monoclinic ZrO2 (P21/c), Sb on Zr's site
functional: r²SCAN with HSE06 band edges
(−/+) defect level above the top of the valence band: 3.17 eV
(−/+) defect level below the bottom of the conduction band: 2.04 eV

tetragonal CdSe (P4₂/mnm, No. 136), +2.4% [110]/[001] shear strain
functional: HSE12
wavenumber of the lowest-lying optical phonon at the Brillouin zone centre (negative if imaginary): 17.42 cm-1

monoclinic Ag₂P₇ (C2/m, No. 12)
functional: r2SCAN
shear modulus: 35.8 GPa
modulus of elasticity in tension: 89.7 GPa
Poisson's ratio: 0.25
density ρ: 3.91 g/cm³
bulk modulus (K): 58.9 GPa
universal anisotropy index A^U: 0.47

C-type RhP₃O₉ (Cc, No. 9)
functional: r2SCAN
E_above_hull: 8 meV atom⁻¹
E_coh per atom: 5.17 eV atom⁻¹
density ρ: 3.64 g/cm³

tetragonal Co₃Fe₅ (I4/mmm, No. 139)
functional: r2SCAN
elastic stiffness C11: 392 GPa
elastic stiffness C12: 87.5 GPa
elastic stiffness C13: 147 GPa
elastic stiffness C33: 314 GPa
elastic stiffness C44: 148 GPa
elastic stiffness C66: 88.8 GPa

RhSbSe (P213)
functional: r²SCAN shifted to the HSE06 gap
RI (long-wavelength limit): 4.23
ion-clamped dielectric constant: 17.9
RI at 589 nm: 6.12
lowest photon energy with direct absorption coefficient α_dir ≥ 1 μm⁻¹: 1.53 eV
theoretical onset–gap separation (E_onset − E_gap): 0.34 eV
lowest photon energy with direct absorption coefficient α_dir ≥ 10 μm⁻¹: 1.59 eV

rhombohedral BiLuPo₃ (R3m, No. 160)
functional: HSE06+D3
enthalpy of formation: -0.68 eV atom⁻¹

trigonal BiSn₂In₂ (P-3m1, No. 164)
functional: r²SCAN+rVV10
volume: 27.4 Å^3/atom

tetragonal InAgAu₂ (I-4m2, No. 119)
functional: r2SCAN
ε1 at 633 nm: -20
dielectric loss factor ε″ at 633 nm wavelength: 14

α-GaN
functional: r2SCAN
N quadrupolar coupling magnitude: 0.040 MHz
highest N NQR frequency: 0.030 MHz
measured: GaN (P63mc): quadrupole coupling 0.0241 MHz (for N, for ¹⁴N, at 296 K, on a film)

SrSe(100) (Fm-3m)/DyNiSb(100) (F-43m) junction
functional: r²SCAN+rVV10 with HSE06 band edges
remark: 4f levels left out
VBO (SrSe relative to DyNiSb): -2.54 eV
CBO (SrSe relative to DyNiSb): -0.0285 eV

tetragonal SnRhNiLaSb (P4/nmm, No. 129)
functional: r2SCAN
plasma energy: 3.45 eV
square root of the mean-square Fermi velocity: 3.69 ×10⁵ m/s
ρ0 × λ: 16.7 ×10⁻¹⁶ Ω m²
minimum plasma frequency: 3.03 eV
max. plasma freq.: 3.64 eV
ρλ product along the best axis: 15.2 ×10⁻¹⁶ Ω m²

monoclinic Ga₂Ru₂La₂B (C2/m, No. 12)
functional: r2SCAN
⟨V_Bader⟩(La): 22.5 Å3
⟨V_Bader⟩(Ru): 21.7 Å3
⟨V_Bader⟩(Ga): 19.4 Å3
⟨V_Bader⟩(B): 12.3 Å3

rhombohedral Zn₄KP₃ (R-3m, No. 166)
functional: HSE06 + SOC
intrinsic electrical conductivity in the a direction divided by the relaxation time at 600 K: 0.00024 ×10¹⁸ per Ω m s
intrinsic electrical conductivity in the a direction divided by the relaxation time at 900 K: 0.019 ×10¹⁸ per Ω m s
relaxation-time-normalized electrical conductivity of the undoped crystal parallel to the c axis at 600 K: 2e-05 ×10¹⁸ per Ω m s
relaxation-time-normalized electrical conductivity of the undoped crystal parallel to the c axis at 900 K: 0.0012 ×10¹⁸ per Ω m s

Y4MgSe7 (Cm), holes
functional: r²SCAN + SOC
remark: The undoped crystal's own electrons and holes change the coefficient by 10 μV/K or more up to 10¹⁸ per cm³ at 900 K, and the second set's often at heavier doping and lower temperature too. Those values hang on the gap, and on giving electrons and holes the same relaxation time. r2SCAN usually makes a gap too narrow. HSE06 gives these bands a gap of 1.31 eV
peak τ-scaled power factor σS²/τ at 300 K: 4.2 ×10¹⁰ W/(m K² s)
peak τ-scaled power factor σS²/τ at 600 K: 11 ×10¹⁰ W/(m K² s)
peak τ-scaled power factor σS²/τ at 900 K: 18 ×10¹⁰ W/(m K² s)

film of W(110) (Im-3m) on NdMg₂(110) (Fd-3m)
functional: r²SCAN+rVV10
ideal work of separation (W_sep): 2.98 J m⁻²
shortest interatomic distance across the interface: 2.71 angstrom
contact potential difference Φ(W) − Φ(NdMg₂): 1.51 eV